DFT results

r2SCAN predicts that SrS4O13 (C2/c) has an εs of 7.0.

HSE06 predicts that MgO2Zn (P4/nmm, tetragonal) ((001) biaxial strain, ε = -2%) has a calculated min. direct gap of 4.854 eV. As measured, MgO2Zn (alloy, P63mc) has a band gap of 4.5 eV (film).

r2SCAN predicts that S on O's site next to a vacancy of Ga in beta-Ga2O3 (C2/m) (remark: S_O–v_Ga(+3) can rearrange into a lower defect; S_O–v_Ga can rearrange into a lower defect) has a metastable (4+/3+) transition level above the valence band of -0.02 eV and a metastable (3+/2+) triple donor level above the valence band of 2.38 eV.

r2SCAN+rVV10 predicts that C26H48Cl2P2Pd (P1) has a calculated smallest direct band-gap energy Eg,dir of 3.48 eV.

r2SCAN gives FePt6Y (P4/mmm, tetragonal) a Drude plasma frequency of 4.04 eV, a Fermi velocity vF (rms) of 4.03 ×10⁵ m/s, a ρλ of 13.6 ×10⁻¹⁶ Ω m², a minimum unscreened plasma frequency of 3.55 eV, a maximum Drude plasma frequency of 4.26 eV and a resistivity–mean free path product along the best axis of 12.6 ×10⁻¹⁶ Ω m².

r2SCAN+rVV10 predicts that As2Sr (P2_1/c, monoclinic) has an energy above the ground-state hull of 31 meV/atom, an E_coh per atom of 3.60 eV atom⁻¹ and a theoretical density of 4.83 g/cm^3.

r2SCAN gives Al3GaN4 (P63mc) a max. Γ phonon freq. (computed cell) of 750.2 cm^-1 and a ΔH_mix relative to AlN (P63mc) and GaN (P63mc) of 2.278 meV/atom.

r2SCAN gives an AgAuF5(010) slab (P-1, triclinic) (terminated by a half layer of Au over F) a half the trace of the surface stress tensor (tensile positive) of 0.4 N/m.